First-principles data

(101) InMg3Pd4 surface (I4/mmm), outermost layer half a plane of Mg, subsurface Pd, Mg, Pd and In
functional: r2SCAN meta-GGA
mean of the two principal surface stresses (tension positive): 1.0 N/m

P6_3/mmc Tc(0001) on a R3m GeTe(11-20) substrate
functional: r2SCAN+rVV10
shortest interatomic distance across the interface: 2.43 angstrom
interface dipole potential: 0.26 eV

N8TaTi7 (Fm-3m)
functional: r2SCAN meta-GGA
bulk modulus: 303 GPa

ScCo6Zn6 (Immm)
functional: r2SCAN meta-GGA
electric field gradient V_zz at Sc: -0.89 ×10²¹ V/m²
Sc quadrupolar asymmetry parameter η_Q: 0.61
magnitude of e²qQ/h at the Sc site: 4.74 MHz
max. NQR freq. (Sc): 0.976 MHz

CoPt6Rh2Sc3 (C2/m)
functional: HSE06 hybrid DFT
density of states within about 0.4 eV of the Fermi energy: 0.422 states/eV per atom
degree of spin polarisation around E_F: 4.62 %
maximum local spin moment: 2.502 μB

(110) Ge2OS6Sr2Zn surface (P-42_1m), outermost layer half a plane of Zn, subsurface 2 S, from the bulk band edges
functional: r2SCAN meta-GGA
surface ionisation energy: 6.2 eV

CoRh2 (Cm)
functional: r2SCAN meta-GGA
magnetisation μ_0M: 0.98 T
Fermi-level spin polarization: -8 %

La6P2SbTe3 (C2/m)
functional: r2SCAN+rVV10
C_abs/V of a small sphere in water (400–700 nm): 8.5 μm²/μm³
C_abs/V of a small sphere in water (700–1350 nm): 15 μm²/μm³

CsNaPaS3 (P2_1/m)
functional: r2SCAN+rVV10
magnitude of e²qQ/h at the Na site: 2.44 MHz
max. NQR freq. (Na): 1.32 MHz

Au2LaZn2 (I4/mmm)
functional: MS2
density of states within about 0.2 eV of the Fermi energy: 0.556 states/eV per atom

Ca2Ge2Ir3P2Pd (C2)
functional: r2SCAN meta-GGA
avg. NN distance at the Ir site (4 neighbors): 2.426 angstrom

SrCuO2 (Cmcm), at 5 GPa
functional: PET-MAD-S 1.6 (machine-learned potential)
remark: without LO-TO splitting
highest Γ-point phonon frequency: 601 1/cm
lab value: SrCuO2 (Cmcm) at ambient pressure: highest zone-centre phonon = 580 cm⁻¹ (single crystal, polarized far-infrared reflectivity fit)

KNaTe (Pnma), N_Te
functional: r2SCAN+rVV10 with HSE06 band edges
(-/0) acceptor level above the valence band: 2.16 eV
(-/0) acceptor level below the conduction band: 0.73 eV

CdLaNi (Cmcm)
functional: r2SCAN meta-GGA
G: 20 GPa
E: 54 GPa

ZrNiRh2 (P4/mmm)
functional: r2SCAN meta-GGA
color coordinate L*: 79
a*: -4
colour coordinate b*: -5
metric chroma C*_ab: 7

CaLaCuAsP (Cm)
functional: HSE06 hybrid DFT
calculated direct gap E_g,dir: 1.456 eV

TeZn, interstitial As diffusion, q=-1
functional: HSE06 hybrid DFT
remark: this method missed its lab check
barrier to long-range migration in 3D: 0.41 eV

chalcopyrite As2BeSi
functional: evGW0
calculated band-gap energy: 2.0 eV

Rb3KAs2O5 (Cm)
functional: r2SCAN meta-GGA
hole effective mass along a direction 16° from [10−1]: 6.5 m_0
hole effective mass along a direction 2° from [101]: 8.4 m_0
hole mass along the b-axis: 11 m_0

BaAu2GeS4 (C2221)
functional: r2SCAN meta-GGA
stiffness coefficient c11: 91.5 GPa
stiffness coefficient c12: 31.1 GPa
stiffness coefficient c13: 29.0 GPa
stiffness coefficient c22: 43.6 GPa
stiffness coefficient c23: 21.7 GPa
stiffness coefficient c33: 39.1 GPa

(010) CaIn4Pd surface (Cmcm), outermost layer half a plane of In, subsurface In
functional: r2SCAN meta-GGA
mean of the two principal surface stresses (tension positive): 0.7 N/m

LaNi4Pd (Cmmm)
functional: r2SCAN meta-GGA
DOS at E_F: 0.77 per eV per atom

BeHgTe2 (Pmc2_1)
functional: r2SCAN+rVV10
closest Be–Te contact distance: 2.43 angstrom
closest Hg–Te contact distance: 2.80 angstrom

Rb3K2AuBi2 (R-3m)
functional: r2SCAN+rVV10
effective mass of electrons in the (001) plane: 0.20 m_0
electron effective mass along c: 0.14 m_0